Calculated properties

Formula  Symmetry  Case  Method  Remark  Result  observed
BiCu3S4  I-42m  temperature: 300 K  r²SCAN  metallic, and in good metals electrons carry most of the heat; the lattice part leaves out scattering by electrons, so may be too high  lattice contribution to the thermal conductivity parallel to a 3.1 W/(m·K); κ_L,b 3.1 W/(m·K); LTC along the c-axis 2.0 W/(m·K)  -
TiSnO4  I-4m2  temperature: 600 K  r²SCAN  -  lattice contribution to the thermal conductivity parallel to a 5.3 W/(m·K); κ_L,b 5.3 W/(m·K); LTC along the c-axis 2.8 W/(m·K)  -
NdYb3S6  P21/m  temperature: 300 K  r2SCAN+rVV10  metallic, and in good metals electrons carry most of the heat; the lattice part leaves out scattering by electrons, so may be too high  lattice contribution to the thermal conductivity parallel to a 3.2 W/(m·K); κ_L,b 4.8 W/(m·K); LTC along the c-axis 2.2 W/(m·K)  -
La6CrGe2S14  P1  at 600 K  r²SCAN  -  lattice thermal conductivity (k_L) 0.82 W/(m·K); phonon thermal conductivity of the isotopically pure crystal 0.82 W/(m·K); phonon thermal conductivity for a grain size of 100 nm 0.69 W/(m·K); lattice thermal diffusivity α_L 0.48 mm²/s; constant-volume heat capacity 1.71 MJ/(m³ K); heat-capacity-weighted mean anharmonic linewidth relative to frequency (%) 7.1  -
CuPS4  C2/c  temperature: 300 K  r2SCAN+rVV10  -  lattice thermal conductivity (k_L) 2.6 W/(m·K); phonon thermal conductivity of the isotopically pure crystal 2.6 W/(m·K); phonon thermal conductivity for a grain size of 100 nm 2.3 W/(m·K); lattice thermal diffusivity α_L 1.8 mm²/s; constant-volume heat capacity 1.46 MJ/(m³ K); heat-capacity-weighted mean anharmonic linewidth relative to frequency (%) 3.9  -
Cu2HgSnS4  I-42m  at 300 K  r²SCAN  -  lattice contribution to the thermal conductivity parallel to a 2.0 W/(m·K); κ_L,b 2.0 W/(m·K); LTC along the c-axis 1.4 W/(m·K)  -
Sr2YFe3O8  P4/mmm  temperature: 300 K  r2SCAN+U  -  lattice contribution to the thermal conductivity parallel to a 5.1 W/(m·K); κ_L,b 5.1 W/(m·K); LTC along the c-axis 3.2 W/(m·K)  -
La2HfO5  Pnma  temperature: 300 K  r²SCAN  -  lattice thermal conductivity (k_L) 1.8 W/(m·K); phonon thermal conductivity of the isotopically pure crystal 1.8 W/(m·K); phonon thermal conductivity for a grain size of 100 nm 1.4 W/(m·K); lattice thermal diffusivity α_L 0.80 mm²/s; constant-volume heat capacity 2.21 MJ/(m³ K); heat-capacity-weighted mean anharmonic linewidth relative to frequency (%) 6.9  -
CaMgNiF6  P-31c  temperature: 600 K  r2SCAN+U  -  lattice contribution to the thermal conductivity parallel to a 4.1 W/(m·K); κ_L,b 4.1 W/(m·K); LTC along the c-axis 2.9 W/(m·K)  -
Ag3NbTe2Se2  Cmm2  at 300 K  r2SCAN+rVV10  -  lattice contribution to the thermal conductivity parallel to a 1.9 W/(m·K); κ_L,b 2.0 W/(m·K); LTC along the c-axis 2.0 W/(m·K)  -
CsAs3O8  C2/c  temperature: 300 K  r²SCAN  -  lattice thermal conductivity (k_L) 2.8 W/(m·K); phonon thermal conductivity of the isotopically pure crystal 2.8 W/(m·K); phonon thermal conductivity for a grain size of 100 nm 2.3 W/(m·K); lattice thermal diffusivity α_L 1.4 mm²/s; constant-volume heat capacity 1.98 MJ/(m³ K); heat-capacity-weighted mean anharmonic linewidth relative to frequency (%) 1.8  -
Ba2InBiO  P21/m  temperature: 300 K  r2SCAN+rVV10  -  lattice contribution to the thermal conductivity parallel to a 1.7 W/(m·K); κ_L,b 2.6 W/(m·K); LTC along the c-axis 1.3 W/(m·K)  -
Ba6Te3Se2S  C2/m  at 600 K  r2SCAN+rVV10  -  lattice contribution to the thermal conductivity parallel to a 2.0 W/(m·K); κ_L,b 1.9 W/(m·K); LTC along the c-axis 1.9 W/(m·K)  -
CaTaSbO6  P-31c  at 300 K  r²SCAN  -  lattice contribution to the thermal conductivity parallel to a 8.0 W/(m·K); κ_L,b 8.0 W/(m·K); LTC along the c-axis 3.2 W/(m·K)  -
fluoborite (Mg3(BO3)F3)  -  temperature: 300 K  r²SCAN  -  lattice thermal conductivity (k_L) 13 W/(m·K); phonon thermal conductivity of the isotopically pure crystal 13 W/(m·K); phonon thermal conductivity for a grain size of 100 nm 9.5 W/(m·K); lattice thermal diffusivity α_L 4.7 mm²/s; constant-volume heat capacity 2.80 MJ/(m³ K); heat-capacity-weighted mean anharmonic linewidth relative to frequency (%) 0.97  -
Ta2O5  Cm  temperature: 600 K  r²SCAN  -  lattice contribution to the thermal conductivity parallel to a 1.8 W/(m·K); κ_L,b 1.5 W/(m·K); LTC along the c-axis 2.3 W/(m·K)  -
SrTaO3  Pnma  temperature: 600 K  r²SCAN  metallic, and in good metals electrons carry most of the heat; the lattice part leaves out scattering by electrons, so may be too high  lattice contribution to the thermal conductivity parallel to a 3.0 W/(m·K); κ_L,b 3.1 W/(m·K); LTC along the c-axis 3.0 W/(m·K)  -
CaSeO3  Pnma  temperature: 300 K  r²SCAN  -  lattice thermal conductivity (k_L) 4.9 W/(m·K); phonon thermal conductivity of the isotopically pure crystal 5.0 W/(m·K); phonon thermal conductivity for a grain size of 100 nm 3.8 W/(m·K); lattice thermal diffusivity α_L 2.2 mm²/s; constant-volume heat capacity 2.25 MJ/(m³ K); heat-capacity-weighted mean anharmonic linewidth relative to frequency (%) 2.1  -
SrCo2(PO4)2  P-1  temperature: 300 K  r2SCAN+U  -  lattice thermal conductivity (k_L) 2.2 W/(m·K); phonon thermal conductivity of the isotopically pure crystal 2.2 W/(m·K); phonon thermal conductivity for a grain size of 100 nm 1.7 W/(m·K); lattice thermal diffusivity α_L 1.0 mm²/s; constant-volume heat capacity 2.08 MJ/(m³ K); heat-capacity-weighted mean anharmonic linewidth relative to frequency (%) 3.3  -
Mg2P2Se6  R-3  temperature: 600 K  r2SCAN+rVV10  -  lattice thermal conductivity (k_L) 2.3 W/(m·K); phonon thermal conductivity of the isotopically pure crystal 2.3 W/(m·K); phonon thermal conductivity for a grain size of 100 nm 1.8 W/(m·K); lattice thermal diffusivity α_L 1.4 mm²/s; constant-volume heat capacity 1.69 MJ/(m³ K); heat-capacity-weighted mean anharmonic linewidth relative to frequency (%) 3.9  -
fergusonite TbNbO4  -  temperature: 300 K  r²SCAN  -  lattice contribution to the thermal conductivity parallel to a 5.3 W/(m·K); κ_L,b 4.0 W/(m·K); LTC along the c-axis 5.3 W/(m·K)  -
Ni2Sc2O7  Fd-3m  temperature: 600 K  r2SCAN+U  -  lattice thermal conductivity (k_L) 5.6 W/(m·K); phonon thermal conductivity of the isotopically pure crystal 5.6 W/(m·K); phonon thermal conductivity for a grain size of 100 nm 4.1 W/(m·K); lattice thermal diffusivity α_L 1.4 mm²/s; constant-volume heat capacity 3.91 MJ/(m³ K); heat-capacity-weighted mean anharmonic linewidth relative to frequency (%) 4.6  -
La3YV4O16  C222  at 600 K  r²SCAN  -  lattice thermal conductivity (k_L) 2.9 W/(m·K); phonon thermal conductivity of the isotopically pure crystal 2.9 W/(m·K); phonon thermal conductivity for a grain size of 100 nm 2.5 W/(m·K); lattice thermal diffusivity α_L 1.1 mm²/s; constant-volume heat capacity 2.57 MJ/(m³ K); heat-capacity-weighted mean anharmonic linewidth relative to frequency (%) 5.4  -
CaAu2(SO4)4  C2/m  at 600 K  r²SCAN  -  lattice contribution to the thermal conductivity parallel to a 0.76 W/(m·K); κ_L,b 2.4 W/(m·K); LTC along the c-axis 0.86 W/(m·K)  -
Gd6MoO12  R-3  temperature: 600 K  r²SCAN  -  lattice contribution to the thermal conductivity parallel to a 1.9 W/(m·K); κ_L,b 1.9 W/(m·K); LTC along the c-axis 2.1 W/(m·K)  -
MgCuP  Pnma  temperature: 300 K  r²SCAN  -  lattice thermal conductivity (k_L) 2.5 W/(m·K); phonon thermal conductivity of the isotopically pure crystal 2.5 W/(m·K); phonon thermal conductivity for a grain size of 100 nm 1.9 W/(m·K); lattice thermal diffusivity α_L 0.96 mm²/s; constant-volume heat capacity 2.58 MJ/(m³ K); heat-capacity-weighted mean anharmonic linewidth relative to frequency (%) 3.4  thermal conductivity 2.5 W/(m K) (polycrystal, 340 K, less the electrons' part, total conductivity less Wiedemann-Franz part)
NaYGeO4  Pnma  at 600 K  r²SCAN  -  lattice thermal conductivity (k_L) 2.6 W/(m·K); phonon thermal conductivity of the isotopically pure crystal 2.7 W/(m·K); phonon thermal conductivity for a grain size of 100 nm 2.2 W/(m·K); lattice thermal diffusivity α_L 0.95 mm²/s; constant-volume heat capacity 2.78 MJ/(m³ K); heat-capacity-weighted mean anharmonic linewidth relative to frequency (%) 4.5  -
Mg3Te2Se  Cc  temperature: 300 K  r2SCAN+rVV10  -  lattice thermal conductivity (k_L) 8.6 W/(m·K); phonon thermal conductivity of the isotopically pure crystal 8.9 W/(m·K); phonon thermal conductivity for a grain size of 100 nm 4.1 W/(m·K); lattice thermal diffusivity α_L 6.8 mm²/s; constant-volume heat capacity 1.26 MJ/(m³ K); heat-capacity-weighted mean anharmonic linewidth relative to frequency (%) 0.77  -
BeSiAsP  I212121  temperature: 300 K  r²SCAN  -  lattice thermal conductivity (k_L) 100 W/(m·K); phonon thermal conductivity of the isotopically pure crystal 100 W/(m·K); phonon thermal conductivity for a grain size of 100 nm 22 W/(m·K); lattice thermal diffusivity α_L 55 mm²/s; constant-volume heat capacity 1.83 MJ/(m³ K); heat-capacity-weighted mean anharmonic linewidth relative to frequency (%) 0.27  -
BaGa2GeS6  P1  temperature: 600 K  r²SCAN  -  lattice thermal conductivity (k_L) 0.55 W/(m·K); phonon thermal conductivity of the isotopically pure crystal 0.56 W/(m·K); phonon thermal conductivity for a grain size of 100 nm 0.51 W/(m·K); lattice thermal diffusivity α_L 0.33 mm²/s; constant-volume heat capacity 1.70 MJ/(m³ K); heat-capacity-weighted mean anharmonic linewidth relative to frequency (%) 5.8  -
FrAs4O6Cl  P6/mmm  temperature: 300 K  r2SCAN+rVV10  -  lattice contribution to the thermal conductivity parallel to a 4.3 W/(m·K); κ_L,b 4.3 W/(m·K); LTC along the c-axis 0.55 W/(m·K)  -
NaLa2IrO6  P21/c  temperature: 300 K  r²SCAN  -  lattice contribution to the thermal conductivity parallel to a 2.9 W/(m·K); κ_L,b 3.0 W/(m·K); LTC along the c-axis 3.0 W/(m·K)  -